Task: estimate the r²SCAN result for Ga2Os in Fddd.
Answer: volume per atom 14.1 Å3/atom

Task: estimate the GGA-PBEsol result for α2-trititanium aluminide.
Answer: volume per atom 16.1 Å3/atom
In experiments on it, the volume is 16.72 Å³/atom (300 K, diffraction).

Q: What does rigid-ion Morse (force field) give for 3R-CuScO2 (under 5 GPa)?
A: The volume per atom is 12.3 Å3/atom.
Experiment gives CuScO2 (R-3m) at ambient pressure a volume of 12.75 Å³/atom (diffraction).

Q: What does r2SCANh give for K2HgN4O12 in I-42m?
A: The volume per atom is 16.1 Å3/atom.

Task: estimate the r2SCAN+rVV10 result for AgLi4Cl5 in C2/m.
Answer: volume per atom 17.5 Å3/atom

Q: What does PET-OMAD-S+D3(BJ) (machine-learned potential) give for antiperovskite Sr3NSb in Pm-3m (+2.4% isotropic strain within the (111) plane)?
A: The volume per atom is 26.8 Å3/atom.

Task: estimate the rev-vdW-DF2 result for rock-salt BaSe in Fm-3m.
Answer: volume per atom 35.9 Å3/atom
When it is measured, the volume is 35.94 Å³/atom (diffraction).

Q: What does r2SCAN+rVV10 give for Bi2Ge7Te10 in R3m?
A: The volume per atom is 29.0 Å3/atom.

Q: What does GGA-PBE give for yttrium oxytungstate in P4_2/mnm?
A: The volume per atom is 13.8 Å3/atom.
When Y2WO6 (P212121) is measured, the volume is 12.98 Å³/atom (diffraction).

Task: estimate the r²SCAN result for PbK2O2F2 in I4/mmm.
Answer: volume per atom 17.1 Å3/atom

Q: What does LDA give for YNi2Si2 in I4/mmm?
A: The volume per atom is 14.2 Å3/atom.
Experiment gives it a volume of 14.97 Å³/atom (diffraction).

Task: estimate the revPBE result for iridium.
Answer: volume per atom 14.6 Å3/atom
In experiments on it, the volume is 14.15 Å³/atom (diffraction).

Task: estimate the PBEsol+SOC result for alpha-quartz germania in P3_121.
Answer: volume per atom 13.6 Å3/atom
Experimentally, GeO2 (P3121) has a volume of 13.53 Å³/atom (diffraction).

Q: What does r2SCAN+rVV10 give for KSbS2 in C2/c?
A: The volume per atom is 28.6 Å3/atom.

Task: estimate the r²SCAN result for Pb3Zr5O in P6_3/mcm.
Answer: volume per atom 20.5 Å3/atom

Q: What does EAM (force field) give for Mo5W in P2/m?
A: The volume per atom is 15.7 Å3/atom.

Task: estimate the HSEsol result for ScCsCl3 in P6_3/mmc.
Answer: volume per atom 28.1 Å3/atom
Experimentally, it has a volume of 28.28 Å³/atom (diffraction).

Q: What does r2SCANh give for BeZnSe2 in C222?
A: The volume per atom is 19.7 Å3/atom.

Task: estimate the GGA-PBEsol result for ZrHfGeSi in P4/mmm.
Answer: volume per atom 19.2 Å3/atom

Q: What does GGA-PBEsol give for GeSi2 in P3m1?
A: The volume per atom is 20.8 Å3/atom.

Task: estimate the GGA-PBEsol result for platinum.
Answer: volume per atom 15.0 Å3/atom
As measured, it has a volume of 15.09 Å³/atom (diffraction).

Q: What does r²SCAN give for Mo3Zr in Pm-3n?
A: The volume per atom is 17.4 Å3/atom.

Task: estimate the GGA-PBE result for TlPd3 in I4/mmm.
Answer: volume per atom 17.0 Å3/atom

Task: estimate the r2SCAN+rVV10 result for MgCa2Br6 in P-31m.
Answer: volume per atom 30.4 Å3/atom

Q: What does GGA-PBE give for CoNa2RbO4 in I-42m?
A: The volume per atom is 16.1 Å3/atom.

Task: estimate the r²SCAN result for epsilon-zirconium dihydride.
Answer: volume per atom 9.2 Å3/atom
As measured, it has a volume of 9.13 Å³/atom (diffraction).

Q: What does PET-OMat-S (machine-learned potential) give for Hf3TiN4 in C2/m (-0.75% biaxial strain in the (010) plane)?
A: The volume per atom is 11.1 Å3/atom.

Task: estimate the r²SCAN result for MnCoSi2 in P21.
Answer: volume per atom 11.1 Å3/atom

Task: estimate the r²SCAN result for Pd2LaP2 in I4/mmm.
Answer: volume per atom 17.6 Å3/atom

Task: estimate the PET-OMAD-S (machine-learned potential) result for AlGaBP3 in P3m1.
Answer: volume per atom 17.2 Å3/atom

Q: What does LDA give for 1T-SnSSe (+2% isotropic strain within the (0001) plane)?
A: The volume per atom is 23.2 Å3/atom.

Q: What does r2SCAN+U give for Cs2Os2Mo6O27 in P-3?
A: The volume per atom is 21.2 Å3/atom.